We ran MACE-MPA-0 (machine-learned potential) on MnVO4 (Cmmm) (remark: without LO-TO splitting) and found that its highest phonon wavenumber at q = 0 (without LO–TO splitting) is 684 cm-1.
When rock salt yttrium monosulphide (external pressure of 1 GPa) is calculated with PBEsol (remark: without LO-TO splitting), the highest phonon wavenumber at q = 0 (without LO–TO splitting) is 305 cm-1.
When monoclinic calcium phosphorofluoridate (CaPO3F) (C2/m) is calculated with r²SCAN (remark: without LO-TO splitting), the highest phonon wavenumber at q = 0 (without LO–TO splitting) is 1159 cm-1.
When orthorhombic MgB12C2 (Imma) is calculated with r²SCAN (remark: without LO-TO splitting), the highest phonon wavenumber at q = 0 (without LO–TO splitting) is 1241 cm-1.
We ran PBEsol on fluorite-type mercury(II) fluoride (remark: without LO-TO splitting) and found that its highest phonon wavenumber at q = 0 (without LO–TO splitting) is 241 cm-1.
We ran r²SCAN on tetragonal CdTi2 (I4/mmm) (remark: without LO-TO splitting) and found that its highest phonon wavenumber at q = 0 (without LO–TO splitting) is 281 cm-1.
When AgAl (R-3m) is calculated with PET-OMAD-S (machine-learned potential) (remark: without LO-TO splitting), the highest phonon wavenumber at q = 0 (without LO–TO splitting) is 330 cm-1.
When rhombohedral TaNaN2 (R-3m) is calculated with r²SCAN (remark: without LO-TO splitting), the highest phonon wavenumber at q = 0 (without LO–TO splitting) is 679 cm-1.
We ran PET-OMAD-S (machine-learned potential) on L12 In3Y (remark: without LO-TO splitting) and found that its highest phonon wavenumber at q = 0 (without LO–TO splitting) is 163 cm-1.
When orthorhombic indium monoiodide (InI) (Cmcm) (external pressure of 4 GPa) is calculated with PBEsol (remark: without LO-TO splitting), the highest phonon wavenumber at q = 0 (without LO–TO splitting) is 117 cm-1.
We ran PET-OMat-S (machine-learned potential) on tetragonal B2AlPSb2 (I-4m2) (remark: without LO-TO splitting) and found that its highest phonon wavenumber at q = 0 (without LO–TO splitting) is 595 cm-1.
We ran PBEsol on tetragonal ZrTi2C3 (I4/mmm) (remark: without LO-TO splitting) and found that its highest phonon wavenumber at q = 0 (without LO–TO splitting) is 670 cm-1.
When rock salt scandium mononitride (biaxially strained by +3% in the (111) plane, cell otherwise fixed) is calculated with PBEsol (remark: without LO-TO splitting), the highest phonon wavenumber at q = 0 (without LO–TO splitting) is 247 cm-1. In the lab, ScN (Fm-3m) shows a highest zone-centre phonon of 340.7 cm⁻¹ (film, spectroscopic ellipsometry).
When hexagonal close-packed magnesium metal (biaxially strained by +4.5% in the (10-10) plane, cell otherwise fixed) is calculated with PET-OMAD-S (machine-learned potential) (remark: without LO-TO splitting), the highest phonon wavenumber at q = 0 (without LO–TO splitting) is 208 cm-1. Experiment gives unstrained Mg (hcp, P63/mmc) a highest zone-centre phonon of 7.23 THz (290 K, Γ3+ mode, from force-constant fit to measured phonon data).
When trigonal GaIn2N3 (P-3m1) (ε_biax = +1% in the (0001) plane) is calculated with MACE-MPA-0 (machine-learned potential) (remark: without LO-TO splitting), the highest phonon wavenumber at q = 0 (without LO–TO splitting) is 510 cm-1.
When alpha-vanadia is calculated with r²SCAN (remark: without LO-TO splitting), the highest phonon wavenumber at q = 0 (without LO–TO splitting) is 1054 cm-1. Experimentally, it has a highest zone-centre phonon of 992 cm⁻¹ (Raman spectroscopy).
When tetragonal HfTi2CN2 (I4/mmm) is calculated with PBEsol (remark: without LO-TO splitting), the highest phonon wavenumber at q = 0 (without LO–TO splitting) is 652 cm-1.
When B2 MgY (Pm-3m) (+0.8% uniaxial strain along [110]) is calculated with CHGNet 0.3.0 (machine-learned potential) (remark: without LO-TO splitting), the highest phonon wavenumber at q = 0 (without LO–TO splitting) is 164 cm-1.
When β1-trinickel silicide (uniaxially strained by -1.6% along [111]) is calculated with PET-MAD-S 1.6 (machine-learned potential) (remark: without LO-TO splitting), the highest phonon wavenumber at q = 0 (without LO–TO splitting) is 337 cm-1.
When trigonal Zn2BeS2Se (P3m1) (ε_biax = -1.5% in the (0001) plane) is calculated with PBEsol (remark: without LO-TO splitting), the highest phonon wavenumber at q = 0 (without LO–TO splitting) is 582 cm-1.
When trigonal Al2BP3 (P3m1) (ε_biax = -2.4% in the (0001) plane) is calculated with PBEsol (remark: without LO-TO splitting), the highest phonon wavenumber at q = 0 (without LO–TO splitting) is 707 cm-1.
We ran PBEsol on tetragonal Ni2LaSi2 (I4/mmm) (remark: without LO-TO splitting) and found that its highest phonon wavenumber at q = 0 (without LO–TO splitting) is 341 cm-1.
When hcp titanium (external pressure of 5 GPa) is calculated with PBE (remark: without LO-TO splitting), the highest phonon wavenumber at q = 0 (without LO–TO splitting) is 210 cm-1.
When orthorhombic HfSrRbF7 (Cmcm) is calculated with r²SCAN (remark: without LO-TO splitting), the highest phonon wavenumber at q = 0 (without LO–TO splitting) is 587 cm-1.